compound; space group; case; method; result; lab value
cubic LaNiO3; -; -; r2SCAN+U; "C_abs/V of a small sphere in water (400–700 nm) 15 μm²/μm³; C_abs/V of a small sphere in water (700–1350 nm) 23 μm²/μm³"; -
InGa3P4; P3m1; -; PET-OMat-S (machine-learned potential); enthalpy of formation -0.34 eV/atom; -
GeTeSe; P1; at 300 K; r2SCAN+rVV10; "third-order anharmonic force in classically sampled thermal configurations as a percent of the harmonic force 19; 4ph percentage of the scattering rate of heat-carrying modes 15; coherence contribution to lattice thermal conductivity in percent 2"; -
YSc2Ag; Immm; -; DFT-r2SCAN; "imaginary dielectric function ε2 (interband only) at 3 eV 8.3; imaginary dielectric function ε2 (interband only) at 5 eV 3.7"; -
Rb2HgF6; Fm-3m; -; vdW-DF-cx; lowest optical phonon frequency at Γ (imaginary shown as negative) 26.39 1/cm; -
Ca3La2Ag3CrF18; P1; -; DFT-r2SCAN; "calculated density 5.13 g/cm^3; signed distance to the hull of all other phases (positive above) 72 meV atom⁻¹; cohesive energy Ec 4.96 eV/atom"; -
Pb2HgO2Cl2; C2/m; -; HSEsol; theoretical band gap Eg 3.23 eV; -
LaInGe; P3m1; -; DFT-PBEsol; lowest optical phonon frequency at Γ (imaginary shown as negative) 108.8 1/cm; -
Ti2Te; P63/mmc; -; DFT-r2SCAN; "lattice constant a 3.419 angstrom; c-axis lattice parameter 11.96 angstrom; calculated density 6.126 g/cm^3; mean nearest-neighbour distance 2.783 angstrom"; -
Fe5InAl4; P4/mmm; -; SevenNet-l3i5 (machine-learned potential); enthalpy of formation -0.26 eV/atom; -
glaserite-type Na2BaMg(PO4)2; P-3m1; -; DFT-r2SCAN; "mean Bader effective charge QB of Na 0.90 e; mean Bader effective charge QB of Ba 1.65 e; mean Bader effective charge QB of Mg 1.79 e; mean Bader effective charge QB of P 3.87 e; mean Bader effective charge QB of O -1.62 e"; -
ScHfCoRh; F-43m; -; DFT-r2SCAN; "C_abs/V of a small sphere in water (400–700 nm) 14 μm²/μm³; C_abs/V of a small sphere in water (700–1350 nm) 7.5 μm²/μm³"; -
CdF2·H2O; Cmc21; -; r2SCAN+rVV10 shifted to the HSE06 gap; "optical absorption edge at 1 μm⁻¹ (direct transitions only) 5.90 eV; theoretical E_onset − Eg 0.56 eV; optical absorption edge at 10 μm⁻¹ (direct transitions only) 6.59 eV; α_direct at λ = 589 nm 0.00 per μm; theoretical maximum power conversion efficiency of a 0.5 μm thick solar cell from direct absorption 0.0 %"; -
EuAl2Se2S2; Cccm; -; r2SCAN+rVV10; "modulus of the sulfur nuclear quadrupole coupling e²Qq/h 7.79 MHz; position of the highest-frequency peak in the sulfur NQR spectrum 4.23 MHz"; -
MnTiO3; C2/m; -; r2SCAN+U; B0 116 GPa; MnTiO3 (LiNbO3 structure (MnTiO3 II), R3c): bulk modulus = 158 GPa (isothermal)
Ba4Ga2O7; P21/c; (010) surface, ending in Ba over Ba2O, from the bulk band edges; DFT-HSE06; E_vac − E_CBM -0.46 eV; -
cubic Sc2O3; Ia-3; -; GW (G0W0@r2SCAN); theoretical band gap Eg 6.51 eV; band gap = 6.0 eV (approximate)
AuSiNS; Pccn; -; r2SCAN+rVV10; mean atomic volume 16.8 Å³/atom; -
cubic GdNiSb; -; -; DFT-r2SCAN; "average phonon frequency ⟨ω⟩ 133 1/cm; Debye temp. (from avg. phonon frequency) 255 K; largest frequency gap in the phonon band structure 0 1/cm; zero-point vibrational energy 24.7 meV atom⁻¹; specific heat cv at 298 K 0.214 J g⁻¹ K⁻¹"; -
Ir3Se8; R-3; -; DFT-r2SCAN; mean atomic volume 19.8 Å³/atom; -
NiRhAuSn; F-43m; -; DFT-r2SCAN; "Ni 3d contribution to N(EF) in states per eV per Ni atom 0.87; Rh 4d contribution to N(EF) in states per eV per Rh atom 0.91; Au 5d contribution to N(EF) in states per eV per Au atom 0.11; Sn 5s contribution to N(EF) in states per eV per Sn atom 0.041; Sn 5p contribution to N(EF) in states per eV per Sn atom 0.40"; -
GaMoO3; C2/c; 600 K; r2SCAN+U; "phonon thermal conductivity (κph) 6.6 W/(m K); isotopically pure lattice thermal conductivity 6.6 W/(m K); lattice contribution to the thermal conductivity with 100 nm grains 4.5 W/(m K); lattice contribution to the thermal diffusivity 2.2 mm²/s; constant-volume volumetric heat capacity ρc_v 2.93 MJ/(m³ K); anharmonic phonon linewidth as a percentage of phonon frequency (weighted by heat capacity) 2.5"; -
AgFeV2O7; P-1; -; r2SCAN+U; mean atomic volume 12.9 Å³/atom; volume = 12.93 Å³/atom (293 K, diffraction)
BaCoIrO6; P312; -; r2SCAN+U; "5p-projected electron count per Ba site in the occupied bands 5.9; centre of gravity of the occupied Ba 5p states with respect to the top of the valence band -11.23 eV; 3d-projected electron count per Co site in the occupied bands 7.1; centre of gravity of the occupied Co 3d states with respect to the top of the valence band -2.78 eV; 5d-projected electron count per Ir site in the occupied bands 6.0; centre of gravity of the occupied Ir 5d states with respect to the top of the valence band -5.37 eV"; -